DFT results

According to optPBE-vdW, BaZn₂GeSn in I4mm, No. 107 has a formation energy of -0.41 eV atom⁻¹.
At the r2SCAN+U level, the thallium copper plutonium bromide TlCuPuBr₅ in C2/c, No. 15 shows a formation energy of -1.30 eV atom⁻¹.
At the r²SCAN level, the bismuth gallium tantalum oxide Bi₂GaTaO₇ in Imma, No. 74 shows a formation energy of -2.01 eV atom⁻¹.
At the GGA-PBEsol level, the calcium vanadium oxide Ca₂VO₃ in P-3m1, No. 164 (remark: not the ground state) shows a formation energy of -2.54 eV atom⁻¹.
At the r2SCAN+rVV10 level, the cobalt nickel zirconium silicide CoNiZrSi₂ in F222, No. 22 (remark: doubtful: it includes the strain energy of another functional's geometry) shows a formation energy of -0.80 eV atom⁻¹.
According to r²SCAN, the Ca-Co-Pt compound Ca₂CoPt₃ in R-3m, No. 166 (remark: not the ground state) has a formation energy of -0.83 eV atom⁻¹.
According to r²SCAN, hexagonal perovskite Ba₅Ta₄O₁₅ has a formation energy of -3.31 eV atom⁻¹.
At the r²SCAN level, the calcium rhodium boride CaRh₃B₂ in P6/mmm, No. 191 shows a formation energy of -0.69 eV atom⁻¹.
According to HSE, Sr₂Ca₄SeTe₅ in C2/m, No. 12 has a formation energy of -1.91 eV atom⁻¹.
At the r²SCAN level, chalcopyrite MgSiN₂ shows a formation energy of -1.34 eV atom⁻¹.
At the revTPSS level, the cesium lithium chromium hydride Cs₂LiCrH₆ in P-3m1, No. 164 (ferromagnetic) (remark: doubtful: it includes the strain energy of another functional's geometry) shows a formation energy of -0.26 eV atom⁻¹.
According to r²SCAN, the calcium molybdenum sulfide CaMo₂S₃ in P-1, No. 2 has a formation energy of -1.23 eV atom⁻¹.
In experiments on NdB4 (P4/mbm), the formation enthalpy is -266 kJ/mol (at 298 K). According to PBE+D3, the neodymium boride NdB₄ in P4/mbm, No. 127 has a formation energy of -0.60 eV atom⁻¹.
At the r2SCAN+rVV10 level, the sodium bismuth sulfide NaBi₃S₅ in C2/m, No. 12 shows a formation energy of -0.62 eV atom⁻¹.
According to r2SCAN+rVV10, Tl₂PbPo₂ in R-3m, No. 166 has a formation energy of -0.27 eV atom⁻¹.
According to r²SCAN, CrNi2Ga2 in Cmcm has a formation energy of -0.27 eV atom⁻¹.